First-principles data

## wurtzite CdO (P63mc), -1% uniaxial strain along [11-20]
AM05 results
remark: without LO-TO splitting
highest Γ-point phonon frequency: 436 cm⁻¹
observed: unstrained CdO (rocksalt, Fm-3m): highest zone-centre phonon = 262 cm⁻¹ (infrared measurements)

## 15R-zinc sulphide, under uniaxial strain of +1.2% in the [11-20] direction
hybrid DFT (HSE06) results
calculated smallest direct gap: 3.391 eV
observed: unstrained ZnS (sphalerite, F-43m): band gap = 3.6 eV (at Γ)

## BaSrZn2O2Se2 (P3m1), at 300 K
DFT (r2SCAN) results
50% quantile of the κ_L-weighted phonon frequency distribution: 55 cm⁻¹
90% quantile of the κ_L-weighted phonon frequency distribution: 135 cm⁻¹

## IrNi5 (P-62m), (10-10) surface, 7.5 Å film
HSE03 results
remark: doubtful: it includes the strain energy of another functional's geometry
surface energy per unit area: 1.54 J/m^2

## Sr₂PdZn₃Ge₄ (No. 115)
DFT (r2SCAN) results
C11: 102 GPa
C12: 48.4 GPa
C13: 53.5 GPa
C33: 116 GPa
C44: 36.9 GPa
C66: 29.1 GPa

## ZnCN₂ (zinc cyanamide) (No. 122), H interstitial defect
r2SCAN with HSE06 band edges results
(+/-) level relative to the valence band maximum: 2.63 eV
(+/-) level's depth below the conduction band minimum: 2.27 eV

## LaBi₂O₄I (No. 123)
DFT (r2SCAN) results
average net Bader charge per La atom: 2.19 e
average net Bader charge per Bi atom: 1.83 e
average net Bader charge per O atom: -1.30 e
average net Bader charge per I atom: -0.65 e

## Mn₃FeSe₄F₄ (No. 156)
TM results
remark: doubtful: it includes the strain energy of another functional's geometry
enthalpy of formation: -1.19 eV/atom

## Pm-3m MgAu(110) on Pmmn TaNi3(100)
r2SCAN+rVV10 results
work of separation W_sep: 3.13 J/m^2
shortest interatomic distance across the interface: 2.55 angstrom
contact potential difference V_CPD: -0.86 eV

## Ba6SnGe2 (Immm)
DFT (r2SCAN) results
mean atoms-in-molecules (AIM) basin volume for Ba: 36.4 Å^3
mean atoms-in-molecules (AIM) basin volume for Sn: 68.5 Å^3
mean atoms-in-molecules (AIM) basin volume for Ge: 41.2 Å^3

## o-hafnia (No. 29), C interstitial defect, at the allowed chemical potentials that minimize its formation energy
r2SCAN with HSE06 band edges results
formation energy in the -2 charge state with the Fermi level at the valence band maximum: 13.54 eV

## NaDy(SO₄)₂·H₂O (No. 152)
DFT (r2SCAN) results
remark: 4f levels left out
band gap pressure coefficient: 77.2 meV/GPa
calculated volumetric deformation potential of the energy gap: -4.97 eV
calculated dE_g^dir/d ln V: -5.00 eV
bulk modulus (K): 64.4 GPa

## MgScInS₄ (No. 74), calculated at 600 K
DFT (r2SCAN) results
median mean free path Λ of thermal energy carriers: 56 nm
thermal-conductivity-weighted median phonon group velocity: 3.1 km/s
median lifetime of heat-carrying phonons: 17 ps

## C₄H₁₀N₂S (No. 14)
r2SCAN+rVV10 results
zz component of the S electric-field-gradient tensor in its principal axis system: 21.6 ×10²¹ V/m²
asymmetry parameter of the electric field gradient at S: 0.61
S quadrupolar coupling magnitude: 36.3 MHz
position of the highest-frequency peak in the sulfur NQR spectrum: 19.2 MHz

## FeRh₅Pt₂ (No. 139)
DFT (r2SCAN) results
3d-projected local density of states at the Fermi level per eV per iron atom: 0.37
4d-projected local density of states at the Fermi level per eV per rhodium atom: 1.13
5d-projected local density of states at the Fermi level per eV per platinum atom: 0.99

## Sr3Ca2O5 (Immm)
DFT (r2SCAN) results
calculated minimum vertical gap between the valence and conduction bands: 3.99 eV